Computed values

## SrAg₀.₂₅Cu₀.₇₅As (P6₃/mmc), random alloy
DFT (r2SCAN) results
ΔE_mix: 5.1 meV per atom
Ω (regular solution model): 0.081 eV per shared site
calculated density: 5.71 g/cm3
relative excess volume V^E/V_Vegard: 0.2 %

## YZnSn₂ (P4/nmm), -0.5% (001) biaxial strain
DFT (r2SCAN) results
lowest q = 0 optical phonon frequency ν_opt (minus sign if imaginary): 51.40 cm⁻¹

## ZnCdTe (Zn content 50%)/Hg₀.₁₈₇₅Zn₀.₅Cd₀.₃₁₂₅Te interface grown on Hg₀.₁₈₇₅Zn₀.₅Cd₀.₃₁₂₅Te(001)
HSE06 + SOC results
conduction-band offset (Hg₀.₁₈₇₅Zn₀.₅Cd₀.₃₁₂₅Te minus Zn₀.₅Cd₀.₅Te): -0.263 eV
valence-band offset (Zn₀.₅Cd₀.₅Te minus Hg₀.₁₈₇₅Zn₀.₅Cd₀.₃₁₂₅Te): -0.105 eV
calculated bandgap of Zn₀.₅Cd₀.₅Te: 1.55 eV
calculated bandgap of Hg₀.₁₈₇₅Zn₀.₅Cd₀.₃₁₂₅Te: 1.18 eV

## GaGeO₃ (P3̄1m), at 600 kelvin
DFT (r2SCAN) results
median heat-carrier MFP: 75 nm
median group velocity of heat-carrying phonons: 3.9 km/s
median relaxation time of heat-carrying phonons: 16 ps

## Mg₈RhGe₂ (C2/m)
DFT (r2SCAN) results
single-crystal elastic constant C46: -6.4 GPa

## ScRuCuSn (F-43m)
LAK results
formation energy from the elements: -0.3 eV/atom

## TiAl₂ (I4₁/amd)
DFT (r2SCAN) results
temperature coefficient of resistance (TCR) at 300 K: 0.41 % per K
volume resistivity at 77 K: 1.3 micro-ohm cm
300 K resistivity of a 8 nm line along the most conductive of the three axes: 32 micro-ohm cm
300 K current-weighted mean free path of conduction electrons: 13 nm
transport relaxation time τ_tr (Drude model, 300 K): 25 fs
electronic contribution to the thermal conductivity at 300 K (Wiedemann–Franz law): 43 W m⁻¹ K⁻¹

## Rh(111) on KTaO₃(110)
r2SCAN+rVV10 results
remark: this method failed a lab check: a work of adhesion's change between two substrates
work of separation W_sep: 1.07 J/m²
adhesion energy W_ad (capped at twice the metal's surface energy): 1.07 J/m²
Young's contact angle: 127 deg

## CaLa₄Ga₅ (P4/mmm)
DFT (r2SCAN) results
nearest-neighbour Ca–Ga distance: 3.18 angstrom
nearest-neighbour La–Ga distance: 3.25 angstrom

## Cr₃S₄ (P6₃/m)
DFT (r2SCAN) results
maximum spin moment within an atomic sphere: 2.80 μB
measured: Cr3S4 (monoclinic, C2/m): ordered moment 2.3 μB (for Cr, neutron diffraction)

## Ti₃IrAgIn₃ (P6̄)
DFT (r2SCAN) results
remark: doubtful
phonon-induced electrical resistivity parallel to the basal plane at 300 K: 121.0 micro-ohm cm
phonon resistivity ρ_ph parallel to c at T = 300 K: 161.0 micro-ohm cm
EPC constant λ: 0.430
average distance an electron travels between collisions at 300 K: 3.897 nm

## FeRuAl₂ (P2/m)
DFT (r2SCAN) results
single-crystal elastic constant C11: 308 GPa
single-crystal elastic constant C12: 127 GPa
single-crystal elastic constant C13: 89.3 GPa
single-crystal elastic constant C22: 286 GPa
single-crystal elastic constant C23: 87.2 GPa
single-crystal elastic constant C33: 275 GPa

## Pb₂CdPtO₆ (Cmmm)
DFT (r2SCAN) results
interband contribution to ε_2 at 0.5 eV: 4.6
interband contribution to ε_2 at 0.75 eV: 6.1
interband contribution to ε_2 at 1 eV: 5.0
interband contribution to ε_2 at 1.25 eV: 4.9
interband contribution to ε_2 at 1.5 eV: 4.2
interband contribution to ε_2 at 2 eV: 4.1

## C3H8ON2 (Fdd2)
r2SCAN and r2SCAN+rVV10 results
total (electronic + ionic) dielectric constant: 3

## CoRhAl2 (P4/mmm)
DFT (r2SCAN) results
Néel point: 356 K
mean-field estimate of the ordering temperature: 445 K
bandwidth of spin-wave excitations: 595 meV

## BaCuScSe3 (Cmcm), Se 3d5/2 core level
hybrid DFT (HSE06) results
E_B measured from E_VBM: 52.80 eV

## C₁₆H₁₂CdN₆S₄ (P2₁/c)
r2SCAN+rVV10 results
volume: 12 Å^3/atom

## La2Zn4Ga3Ge (P-4m2)
DFT (r2SCAN) results
g(E_F): 0.31 per eV per atom

## SrMgZnAl₂ (Imm2)
DFT (r2SCAN) results
nearest-neighbour Zn–Al distance: 2.56 angstrom
nearest-neighbour Mg–Zn distance: 2.70 angstrom
nearest-neighbour Sr–Zn distance: 3.39 angstrom

## Cr2TeO6 (P42/mnm)
DFT (r2SCAN) results
mean atomic spin moment of chromium including its induced spin density: 2.93 μB

## 1L-WTeSe/1L-PtTe₂
r2SCAN+rVV10 results
interlayer binding energy: 15.96 meV/Å²
van der Waals gap: 3.634 angstrom
interface dipole Δ: 0.036 eV

## CuNbO₃ (C2/m)
DFT (r2SCAN) results
calculated smallest direct gap: 1.27 eV
measured: smallest direct gap 2.09 eV (powder, diffuse reflectance)

## FePt₃Sb₈ (P2/m)
DFT (r2SCAN) results
single-crystal elastic constant C46: -3.7 GPa

## MgS (F-43m), Cu on Mg's site
r2SCAN with HSE06 band edges results
E_ZPL (electron capture, initial charge 0): 2.43 eV
E_rel (e⁻ capture at q = 0): 0.38 eV
average phonon energy for electron capture in charge state 0: 43 meV
Huang–Rhys factor (lower bound) for electron capture in the 0 charge state: 8.9
emission peak energy for radiative electron capture in charge state 0: 2.05 eV

## calcium sulfite (CaSO₃) (P2₁/c), at 600 kelvin
DFT (r2SCAN) results
50% thermal conductivity accumulation frequency at 100 nm grain size: 77 cm⁻¹
90% thermal conductivity accumulation frequency at 100 nm grain size: 218 cm⁻¹

## PdTiF₆ (R3̄), at 600 kelvin
DFT (r2SCAN) results
median heat-carrier MFP: 9.5 nm
median group velocity of heat-carrying phonons: 2.9 km/s
median relaxation time of heat-carrying phonons: 2.9 ps

## YCoNiB₂ (I4̄m2)
DFT (r2SCAN) results
Re(ε) at 633 nm: 1.4
imaginary permittivity ε″ at 633 nm: 17

## Sr₂AgIn₂ (C2/m)
DFT (r2SCAN) results
rigidity modulus: 17.1 GPa
Young's modulus: 44.4 GPa
lateral contraction ratio ν: 0.30
calculated density: 5.50 g/cm3
K: 36.2 GPa
universal anisotropic index: 0.17

## ordered VW₀.₂Mo₀.₈ (P4/mmm)
DFT (r2SCAN) results
g(E_F): 0.65 per eV per atom

## La2FeO5 (Pnma)
r2SCAN+U results
V_zz at the Fe nucleus: 6.60 ×10²¹ V/m²
Fe quadrupolar asymmetry parameter η_Q: 0.75

## Ba₈AuZn₂ (C2/m)
DFT (r2SCAN) results
plasma frequency ω_p: 1.46 eV
Fermi velocity v_F (rms): 2.23 ×10⁵ m/s
product of electrical resistivity ρ and carrier mean free path λ: 55.9 ×10⁻¹⁶ Ω m²
ω_p,min: 1.19 eV
highest plasma frequency ω_p in any direction: 1.73 eV
ρλ along the most favorable axis: 42.9 ×10⁻¹⁶ Ω m²

## Cs3TlV2Cl9 (C2/m)
r2SCAN+U+rVV10 results
distance to the convex hull: 49 meV per atom
calculated density: 3.93 g/cm3
energy of formation including the spin-orbit interaction: -1.809 eV/atom